DFT results

compound & symmetry & method & remark & result & experiment \\
\hline
Ag2Te2S5 & Ima2 & r2SCAN+rVV10 & - & rate of change of the band gap with pressure -15.0 meV/GPa; theoretical V(dE_g/dV) 0.40 eV; bulk modulus (K) 26.9 GPa & - \\
PtCOCl2 & P42/m, No. 84 & r2SCAN+rVV10 & - & rate of change of the band gap with pressure -174 meV/GPa; theoretical V(dE_g/dV) 1.97 eV; theoretical hydrostatic deformation potential of the lowest direct gap (dE/d ln V) 2.00 eV; bulk modulus (K) 11.3 GPa & - \\
MgV4O10·4H2O & P-1 & r2SCAN+U & - & rate of change of the band gap with pressure -6.8 meV/GPa; theoretical V(dE_g/dV) 0.25 eV; theoretical hydrostatic deformation potential of the lowest direct gap (dE/d ln V) 0.16 eV; normalized volume derivative of the magnetic moment, (V/M)(dM/dV) 0.04; bulk modulus (K) 37.0 GPa & - \\
Ba3Fe2O5Br2 & I213 & r2SCAN+U & - & rate of change of the band gap with pressure 8.3 meV/GPa; theoretical V(dE_g/dV) -0.56 eV; theoretical hydrostatic deformation potential of the lowest direct gap (dE/d ln V) -0.59 eV; normalized volume derivative of the magnetic moment, (V/M)(dM/dV) 0.14; bulk modulus (K) 67.6 GPa & - \\
SrAsSe2F & P4/nmm, No. 129 & r2SCAN+rVV10 & - & rate of change of the band gap with pressure -32.2 meV/GPa; theoretical V(dE_g/dV) 1.71 eV; theoretical hydrostatic deformation potential of the lowest direct gap (dE/d ln V) 1.71 eV; bulk modulus (K) 53.0 GPa & - \\
NaCdSbS3 & C2/c & DFT (r2SCAN) & - & rate of change of the band gap with pressure -212 meV/GPa; theoretical V(dE_g/dV) 4.74 eV; theoretical hydrostatic deformation potential of the lowest direct gap (dE/d ln V) 6.51 eV; bulk modulus (K) 22.4 GPa & - \\
monoclinic GaTe & - & r2SCAN+rVV10 & - & rate of change of the band gap with pressure -131 meV/GPa; theoretical V(dE_g/dV) 2.55 eV; theoretical hydrostatic deformation potential of the lowest direct gap (dE/d ln V) 2.27 eV; bulk modulus (K) 19.5 GPa & bulk modulus = 30 GPa (lattice constants under pressure) \\
C36H16N4O2 & P-1, No. 2 & r2SCAN+rVV10 & - & rate of change of the band gap with pressure -65.3 meV/GPa; theoretical V(dE_g/dV) 0.94 eV; theoretical hydrostatic deformation potential of the lowest direct gap (dE/d ln V) 0.80 eV; bulk modulus (K) 14.4 GPa & - \\
K2NaRhF6 & Fm-3m, No. 225 & DFT (r2SCAN) & - & rate of change of the band gap with pressure 27.5 meV/GPa; theoretical V(dE_g/dV) -1.43 eV; theoretical hydrostatic deformation potential of the lowest direct gap (dE/d ln V) -1.43 eV; bulk modulus (K) 52.0 GPa & - \\
Ti2NiPdSn2 & Pm, No. 6 & DFT (r2SCAN) & - & rate of change of the band gap with pressure 1.4 meV/GPa; theoretical V(dE_g/dV) -0.19 eV; theoretical hydrostatic deformation potential of the lowest direct gap (dE/d ln V) -0.35 eV; bulk modulus (K) 134 GPa & - \\
Bi2MgSnO6 & P21/c, No. 14 & DFT (r2SCAN) & - & rate of change of the band gap with pressure 5.7 meV/GPa; theoretical V(dE_g/dV) -0.84 eV; theoretical hydrostatic deformation potential of the lowest direct gap (dE/d ln V) -2.03 eV; bulk modulus (K) 146 GPa & - \\
NiPS3 & C2/m, No. 12 & r2SCAN+rVV10 & - & rate of change of the band gap with pressure -29.5 meV/GPa; theoretical V(dE_g/dV) 0.89 eV; theoretical hydrostatic deformation potential of the lowest direct gap (dE/d ln V) 1.02 eV; normalized volume derivative of the magnetic moment, (V/M)(dM/dV) 0.10; bulk modulus (K) 30.1 GPa & - \\
Rb(H2SeO3)(HSeO3) & P212121, No. 19 & DFT (r2SCAN) & - & rate of change of the band gap with pressure -49.1 meV/GPa; theoretical V(dE_g/dV) 0.91 eV; theoretical hydrostatic deformation potential of the lowest direct gap (dE/d ln V) 0.83 eV; bulk modulus (K) 18.5 GPa & - \\
CuSeO3 & Pbca, No. 61 & DFT (r2SCAN) & - & rate of change of the band gap with pressure -7.9 meV/GPa; theoretical V(dE_g/dV) 0.41 eV; theoretical hydrostatic deformation potential of the lowest direct gap (dE/d ln V) 0.45 eV; normalized volume derivative of the magnetic moment, (V/M)(dM/dV) -0.07; bulk modulus (K) 52.0 GPa & - \\
C8H16FeN4Na2O4S2 & P21/c, No. 14 & r2SCAN+rVV10 & - & rate of change of the band gap with pressure 72.5 meV/GPa; theoretical V(dE_g/dV) -1.74 eV; theoretical hydrostatic deformation potential of the lowest direct gap (dE/d ln V) -1.74 eV; bulk modulus (K) 24.0 GPa & - \\
Ba2In2Si3O10S & Pca21, No. 29 & DFT (r2SCAN) & - & rate of change of the band gap with pressure 44.5 meV/GPa; theoretical V(dE_g/dV) -3.89 eV; theoretical hydrostatic deformation potential of the lowest direct gap (dE/d ln V) -4.20 eV; bulk modulus (K) 87.4 GPa & - \\
InGeSe & R-3m, No. 166 & r2SCAN+rVV10 & - & rate of change of the band gap with pressure 18.1 meV/GPa; theoretical V(dE_g/dV) -0.59 eV; theoretical hydrostatic deformation potential of the lowest direct gap (dE/d ln V) -0.59 eV; bulk modulus (K) 32.6 GPa & - \\
LaMgGeF & P4/nmm, No. 129 & DFT (r2SCAN) & - & rate of change of the band gap with pressure -11.2 meV/GPa; theoretical V(dE_g/dV) 0.84 eV; theoretical hydrostatic deformation potential of the lowest direct gap (dE/d ln V) 0.84 eV; bulk modulus (K) 74.9 GPa & - \\
BiCuS3 & Pnma, No. 62 & DFT (r2SCAN) & - & rate of change of the band gap with pressure -29.7 meV/GPa; theoretical V(dE_g/dV) 1.16 eV; theoretical hydrostatic deformation potential of the lowest direct gap (dE/d ln V) -0.22 eV; bulk modulus (K) 39.0 GPa & - \\
K2Mn(SeO4)2·2H2O & P-1, No. 2 & r2SCAN+U & - & rate of change of the band gap with pressure -14.8 meV/GPa; theoretical V(dE_g/dV) 0.42 eV; theoretical hydrostatic deformation potential of the lowest direct gap (dE/d ln V) 0.37 eV; normalized volume derivative of the magnetic moment, (V/M)(dM/dV) 0.01; bulk modulus (K) 28.5 GPa & - \\
ordered BaSe0.5S0.5 & Pmmn, No. 59 & r2SCAN+rVV10 & - & rate of change of the band gap with pressure -40.8 meV/GPa; theoretical V(dE_g/dV) 1.78 eV; theoretical hydrostatic deformation potential of the lowest direct gap (dE/d ln V) 1.78 eV; bulk modulus (K) 43.5 GPa & - \\
BaMnBiF & P4/nmm & r2SCAN+rVV10 & - & rate of change of the band gap with pressure -9.1 meV/GPa; theoretical V(dE_g/dV) 0.40 eV; theoretical hydrostatic deformation potential of the lowest direct gap (dE/d ln V) 0.50 eV; normalized volume derivative of the magnetic moment, (V/M)(dM/dV) 0.18; bulk modulus (K) 44.2 GPa & - \\
Ba3CuTa2O9 & C2/m, No. 12 & DFT (r2SCAN) & - & rate of change of the band gap with pressure -6.3 meV/GPa; theoretical V(dE_g/dV) 0.90 eV; theoretical hydrostatic deformation potential of the lowest direct gap (dE/d ln V) 0.97 eV; normalized volume derivative of the magnetic moment, (V/M)(dM/dV) -0.07; bulk modulus (K) 143 GPa & - \\
K3Pr(PO4)2 & P21/m, No. 11 & DFT (r2SCAN) & 4f levels left out & rate of change of the band gap with pressure 35.8 meV/GPa; theoretical V(dE_g/dV) -1.99 eV; theoretical hydrostatic deformation potential of the lowest direct gap (dE/d ln V) -1.96 eV; bulk modulus (K) 55.7 GPa & - \\
BaLaAgSeS2 & Cmcm, No. 63 & r2SCAN+rVV10 & - & rate of change of the band gap with pressure -3.0 meV/GPa; theoretical V(dE_g/dV) 0.13 eV; theoretical hydrostatic deformation potential of the lowest direct gap (dE/d ln V) -0.22 eV; bulk modulus (K) 44.6 GPa & - \\
NiPdTeO6 & P42nm, No. 102 & r2SCAN+U & - & rate of change of the band gap with pressure 23.4 meV/GPa; theoretical V(dE_g/dV) -4.71 eV; theoretical hydrostatic deformation potential of the lowest direct gap (dE/d ln V) -4.71 eV; normalized volume derivative of the magnetic moment, (V/M)(dM/dV) 0.08; bulk modulus (K) 201 GPa & - \\
Cs2NaErF6 & Fm-3m, No. 225 & DFT (r2SCAN) & 4f levels left out & rate of change of the band gap with pressure 165 meV/GPa; theoretical V(dE_g/dV) -6.43 eV; theoretical hydrostatic deformation potential of the lowest direct gap (dE/d ln V) -6.55 eV; bulk modulus (K) 38.8 GPa & - \\
NaLuP2S6 & P-1, No. 2 & DFT (r2SCAN) & - & rate of change of the band gap with pressure -9.0 meV/GPa; theoretical V(dE_g/dV) 0.24 eV; theoretical hydrostatic deformation potential of the lowest direct gap (dE/d ln V) 0.28 eV; bulk modulus (K) 26.2 GPa & - \\
ZrS2 & P63mc, No. 186 & r2SCAN+rVV10 & - & rate of change of the band gap with pressure -144 meV/GPa; theoretical V(dE_g/dV) 4.04 eV; theoretical hydrostatic deformation potential of the lowest direct gap (dE/d ln V) 3.85 eV; bulk modulus (K) 28.2 GPa & ZrS2 (P-3m1): bulk modulus = 32.7 GPa (powder, synchrotron XRD without pressure medium) \\
C14H16FeN2O6 & P21/c, No. 14 & r2SCAN+rVV10 & - & rate of change of the band gap with pressure -29.4 meV/GPa; theoretical V(dE_g/dV) 0.55 eV; theoretical hydrostatic deformation potential of the lowest direct gap (dE/d ln V) 0.23 eV; normalized volume derivative of the magnetic moment, (V/M)(dM/dV) -0.04; bulk modulus (K) 18.8 GPa & - \\
ZrGe2O6 & C2/c, No. 15 & DFT (r2SCAN) & - & rate of change of the band gap with pressure 37.3 meV/GPa; theoretical V(dE_g/dV) -3.18 eV; theoretical hydrostatic deformation potential of the lowest direct gap (dE/d ln V) -4.15 eV; bulk modulus (K) 85.1 GPa & - \\
Rb3SnBr6 & R-3, No. 148 & r2SCAN+rVV10 & - & rate of change of the band gap with pressure -319 meV/GPa; theoretical V(dE_g/dV) 2.04 eV; theoretical hydrostatic deformation potential of the lowest direct gap (dE/d ln V) 1.72 eV; bulk modulus (K) 6.4 GPa & - \\